## Nb6Co16Ge7 (G phase, Mg6Mn23 type, Fm-3m, 116 atoms per cell)
Lab-measured results
unit cell volume: 1511 Å³

## CoGe1.5Te1.5 (alloy, ordered skutterudite, R-3, hexagonal axes, Z = 24, polycrystal, X-ray diffraction)
Lab-measured results
unit cell volume: 1988 Å³

## Yb8In3 (R-3c, hexagonal axes, Z = 12, diffraction)
Lab-measured results
unit cell volume: 4282 Å³

## AgMo6S8 (rhombohedral, R-3, 45 atoms per cell, hexagonal axes)
Lab-measured results
unit cell volume: 814.7 Å³

## Na3VS4 (tetragonal Na3[VS4], P-421c, 64 atoms per cell, 293 K, X-ray diffraction)
Lab-measured results
unit cell volume: 1449 Å³

## MnAl2O4 (spinel, Fd-3m, 56 atoms per cell)
Lab-measured results
unit cell volume: 551.8 Å³

## Bi3Se2Te (telluronevskite, P-3m1, 12 atoms per cell)
Lab-measured results
unit cell volume: 366.1 Å³

## CeB6 (Pm-3m, Z = 1, 165 K, diffraction)
Lab-measured results
unit cell volume: 70.86 Å³

## Al3Pd2 (P-3m1, 5 atoms per cell)
Lab-measured results
unit cell volume: 79.95 Å³

## H4C3N (P21/c, 32 atoms per cell, 183 K, diffraction)
Lab-measured results
unit cell volume: 294.9 Å³

## RuSb2 (Pnnm, Z = 2, X-ray diffraction)
Lab-measured results
unit cell volume: 126.3 Å³

## GdAgSb2 (P4/nmm, 8 atoms per cell, polycrystal, quoted from Sologub et al.)
Lab-measured results
unit cell volume: 193.7 Å³

## Ag2P2PbO7 (P-1, 24 atoms per cell, diffraction)
Lab-measured results
unit cell volume: 340.1 Å³

## N2O3 (P212121, Z = 4, diffraction)
Lab-measured results
unit cell volume: 283.5 Å³

## BaEu2PdO5 (P4/mbm, Z = 2, diffraction)
Lab-measured results
unit cell volume: 259.1 Å³

## CaFeSO (P63mc, Z = 2, 6 K, neutron diffraction)
Lab-measured results
unit cell volume: 138.8 Å³